PET-MAD-S 1.6 (machine-learned potential) predicts that cubic Hf1 Ir3 (space group Pm3̄m, cubic) has a wavenumber of the lowest-lying optical phonon at the Brillouin zone centre (negative if imaginary) of 114.6 cm-1.
LAK predicts that orthorhombic Mo1 Si4 Ta2 Ti1 (space group Pmm2, orthorhombic) has a calculated energy gap of 0.00 eV.
r²SCAN gives orthorhombic Ba1 Se4 Ta2 (space group Imm2, orthorhombic) a ΔH_f of -1.25 eV atom⁻¹.
MACE-MPA-0 (machine-learned potential) gives trigonal Ag1 Ga2 Ti1 (space group P3m1, trigonal) a ΔH_f of -0.06 eV atom⁻¹.
GGA-PBE predicts that rhombohedral C5 Ta4 Zr1 (space group R3̄m, rhombohedral) has a mass density of 12.61 g/cm³, an energy above the convex hull of competing phases of 2 meV atom⁻¹, an energy of cohesion of 8.47 eV atom⁻¹ and a DOS(E_F) of 0.30 per eV per atom.
r²SCAN predicts that UReB4 (space group Cmmm) has a ΔH_f of -0.58 eV atom⁻¹.
r²SCAN predicts that monoclinic Na1 O3 V1 (space group Cc, monoclinic) has a mass density of 3.68 g/cm³ and an energy of cohesion of 5.30 eV atom⁻¹. As measured, Na1 O3 V1 (β, metamunirite, Pnma) has a density of 2.92 g/cm³ (calculated from unit cell, X-ray).
HSE predicts that cubic Cd3 Sb4 Sr3 (space group I4̄3d, cubic) has a calculated direct gap E_g^dir of 1.20 eV and a calculated band gap in the presence of spin-orbit coupling of 0.84 eV.
r²SCAN gives cubic B1 O4 P1 (space group I4̄3d, cubic) a ΔH_f of -2.43 eV atom⁻¹.
r²SCAN gives monoclinic La1 O6 Ru1 Sr2 (space group P2₁, monoclinic) a magnetization M of 0.00 Bohr magnetons per atom.
r²SCAN gives rhombohedral Be3 Cu2 Zr1 (space group R3m, rhombohedral) a ΔH_f of -0.06 eV atom⁻¹.
r²SCAN predicts that PtCuAl (space group P3m1) has a DOS near E_F (about ±0.2 eV) of 0.418 states/eV per atom, an average band velocity magnitude at E_F of 7.408 10⁵ m/s, a shear modulus (VRH average) of 57.58 GPa, a VRH-averaged elastic modulus E of 154.9 GPa, an elastic stiffness coefficient c11 of 233.9 GPa and an elastic stiffness coefficient c12 of 125.5 GPa.
r²SCAN gives LaAlO3 (space group I4/mcm) a static dielectric constant of 27.1. Experiment gives LaAlO3 (phase not stated) a static permittivity of 24.2 (77 K, microwave).
GGA-PBEsol predicts that rock-salt ScN(001) (space group Fm3̄m, cubic) (6.7 Å film) has a surface ionization potential of 3.53 eV.
r2SCAN+rVV10 predicts that P-Cu₂WS₄ has a mass density of 4.85 g/cm³, an energy above the convex hull of competing phases of 41 meV atom⁻¹ and an energy of cohesion of 4.65 eV atom⁻¹.
PBEsol on HSE06 bands + SOC predicts that BN (space group F-43m) (+1% biaxial strain in the (111) plane) has a direction-averaged μ_e at room temperature of 985.1 cm²/(V s), an average in-plane electron mobility at room temperature (strain plane) of 961.5 cm²/(V s), an out-of-plane electron mobility at room temperature under in-plane strain of 1032 cm²/(V s), a hole mobility μ_h at room temperature (averaged over directions) of 354.1 cm²/(V s), a hole mobility at room temperature averaged over directions in the strained plane of 220.2 cm²/(V s) and a p-type carrier mobility at room temperature, perpendicular to the plane of applied strain of 621.8 cm²/(V s). Experimentally, BN (cubic, F-43m) has a hole mobility of 500 cm²/(V s) (5e+18 carriers per cm³, Hall mobility, p-type). Experimentally, unstrained BN (F-43m) has an electron mobility of 825 cm²/(V s) (295 K, Hall mobility, Hall effect).
HSE predicts that PtO2 (space group P-3m1) has a calculated energy gap of 3.31 eV.
r2SCANh gives triclinic Al1 Li3 S4 Zn1 (space group P1, triclinic) a calculated direct gap E_g^dir of 4.73 eV and a mass density of 2.39 g/cm³.
PBE+rVV10L predicts that fluorite-type CoSi₂ (+1.5% uniaxial strain along [001], other dimensions held) has a wavenumber of the lowest-lying optical phonon at the Brillouin zone centre (negative if imaginary) of 310.7 cm-1.
r²SCAN gives cubic Ag1 Ca2 Rh1 (space group Fm3̄m, cubic) a mean atomic volume of 21.9 Å^3/atom.
r2SCAN+D4 gives orthorhombic GeS (space group Pnma, orthorhombic) an exfoliation energy of 26.8 meV/Å^2.
GGA-PBE gives tetragonal Al1 Ti1 W2 (space group P4/mmm, tetragonal) a mean atomic volume of 15.9 Å^3/atom.
r2SCAN+D4 predicts that tetragonal ordered Mg₀.₅Zn₀.₅O(110) (space group P4/mmm, tetragonal) (12.7 Å film) has a surface electron affinity (EA) of 2.63 eV.
PBE+D3 predicts that tetragonal Bi1 Ga3 Li1 Tl3 (space group P4mm, tetragonal) (remark: doubtful) has a DOS near E_F (about ±0.2 eV) of 0.261 states/eV per atom.